monoclinic iron monosilicide (FeSi) in C2/m, (401) face; r²SCAN; vacuum work function 4.20 eV
kagome FeSn in P6/mmm, (20-21) surface; r²SCAN; vacuum work function 4.24 eV [expt.: FeSn (hexagonal kagome (alternating Fe3Sn and Sn2 layers), P6/mmm): work function 4.1 eV (film, (0001) face, secondary electron cut-off photoemission)]
Heusler GaMnRu₂, (111) face, top layer Ga, then Ru; r²SCAN; vacuum work function 4.72 eV
hexagonal Ti₂Ge in P-62m, (10-10) face, 6.0 Å slab; GGA-PBEsol; vacuum work function 4.11 eV
MnPdPt in Pmmm, (211) surface; r²SCAN; vacuum work function 4.62 eV
orthorhombic SnInAu₂ in Pmmn, (010) face, top layer 2 Au, then InSn; r²SCAN; vacuum work function 4.70 eV
orthorhombic Th₃As₄ in Pnma, (001) face; r²SCAN; vacuum work function 5.04 eV
zinc-blende SnGe, (100) face, top layer Sn, then Ge; r²SCAN; vacuum work function 4.40 eV
rhombohedral Sc₈C₄N in R-3m, (0001) face, top layer a half-occupied layer of N, then 3 Sc; r²SCAN; vacuum work function 4.04 eV
tetragonal GaAu₆Cu₂ in P4₂/mnm, (101) face; r²SCAN; vacuum work function 4.73 eV
tetragonal Mn₃Ba₂Sb₂O₂ in I4/mmm, (001) face, top layer a half-occupied layer of Ba, then MnO₂; r²SCAN; vacuum work function 1.92 eV
trigonal Al₂NbTi₃ in P-3m1, (10-12) face; r²SCAN; vacuum work function 4.33 eV